DFT (r2SCAN) gives InNi2La2 (space group Cmmm) an energy above the convex hull of 0.0 meV/atom, an energy of cohesion of 4.37 eV atom⁻¹, a Fermi-level density of states of 0.65 per eV per atom, a band-structure Sommerfeld coefficient γ_band of 7.65 mJ/(mol K²) and a calculated density of 7.32 g/cm^3. When InNi2La2 (P4/mbm) is measured, the Sommerfeld coefficient is 13 mJ/(mol K²) (from 1 to 4 K, from the heat capacity, on single crystals).
r²SCAN+rVV10 gives RhCa2B (space group R3m) an energy above the convex hull of 69 meV/atom, an energy of cohesion of 4.50 eV atom⁻¹, a Fermi-level density of states of 0.54 per eV per atom, a band-structure Sommerfeld coefficient γ_band of 5.08 mJ/(mol K²) and a calculated density of 3.60 g/cm^3.
r²SCAN+rVV10 gives Pu3YTe4 (space group Cmmm) an energy above the convex hull of 0.0 meV/atom, an energy of cohesion of 4.67 eV atom⁻¹, a Fermi-level density of states of 0.84 per eV per atom, a band-structure Sommerfeld coefficient γ_band of 15.76 mJ/(mol K²), a calculated density of 9.01 g/cm^3 and an E_form (SOC) of -1.412 eV atom⁻¹.
DFT (r2SCAN) predicts that Sc2NiZn (space group P4/mmm) has an energy above the convex hull of 30 meV/atom, an energy of cohesion of 3.95 eV atom⁻¹, a Fermi-level density of states of 0.68 per eV per atom, a band-structure Sommerfeld coefficient γ_band of 6.40 mJ/(mol K²) and a calculated density of 5.24 g/cm^3.
DFT (r2SCAN) gives Al3Au4Zr (space group R-3m) an energy above the convex hull of 71 meV/atom, an energy of cohesion of 4.23 eV atom⁻¹, a Fermi-level density of states of 0.31 per eV per atom, a band-structure Sommerfeld coefficient γ_band of 5.76 mJ/(mol K²), a calculated density of 11.6 g/cm^3 and an E_form (SOC) of -0.488 eV atom⁻¹.
DFT (r2SCAN) gives EuSr2TeO6 (space group P2_1/c) an energy above the convex hull of 62 meV/atom, an energy of cohesion of 5.05 eV atom⁻¹, a Fermi-level density of states of 0.10 per eV per atom, a band-structure Sommerfeld coefficient γ_band of 2.5 mJ/(mol K²), a calculated density of 6.16 g/cm^3 and an E_form (SOC) of -2.538 eV atom⁻¹.
PBEsol+DMFT predicts that LaPd2Ga (space group R-3m) has a Sommerfeld coefficient γ of 5.128 mJ/(mol K²).
DFT (r2SCAN) predicts that Ca8NiAg2 (space group C2/m) has an energy above the convex hull of 61 meV/atom, an energy of cohesion of 2.55 eV atom⁻¹, a Fermi-level density of states of 0.73 per eV per atom, a band-structure Sommerfeld coefficient γ_band of 18.9 mJ/(mol K²) and a calculated density of 2.67 g/cm^3.
PBEsol+DMFT predicts that GeTiSe3 (space group R-3) (pressure: 4.5 GPa) has a Sommerfeld coefficient γ of 9.040 mJ/(mol K²).
r²SCAN, harmonic, at constant volume predicts that Y6UO12 (space group R-3) has a harmonic heat capacity CV at 298 K (r2SCAN) of 380 J/(mol K).
r²SCAN+U predicts that PrMnGeO5 (space group P-1) has a heat capacity at constant volume (50 K) of 21.6 J/(mol K), a heat capacity at constant volume (100 K) of 63.2 J/(mol K), a heat capacity at constant volume (200 K) of 120.0 J/(mol K), a heat capacity at constant volume (298 K) of 151.2 J/(mol K), a heat capacity at constant volume (600 K) of 184.0 J/(mol K) and a heat capacity at constant volume (1000 K) of 193.6 J/(mol K).
DFT (r2SCAN) gives GaZn4Au3Y2 (space group P-4m2) an energy above the convex hull of 53 meV/atom, an energy of cohesion of 3.28 eV atom⁻¹, a Fermi-level density of states of 0.44 per eV per atom, a band-structure Sommerfeld coefficient γ_band of 10.3 mJ/(mol K²), a calculated density of 9.65 g/cm^3 and an E_form (SOC) of -0.575 eV atom⁻¹.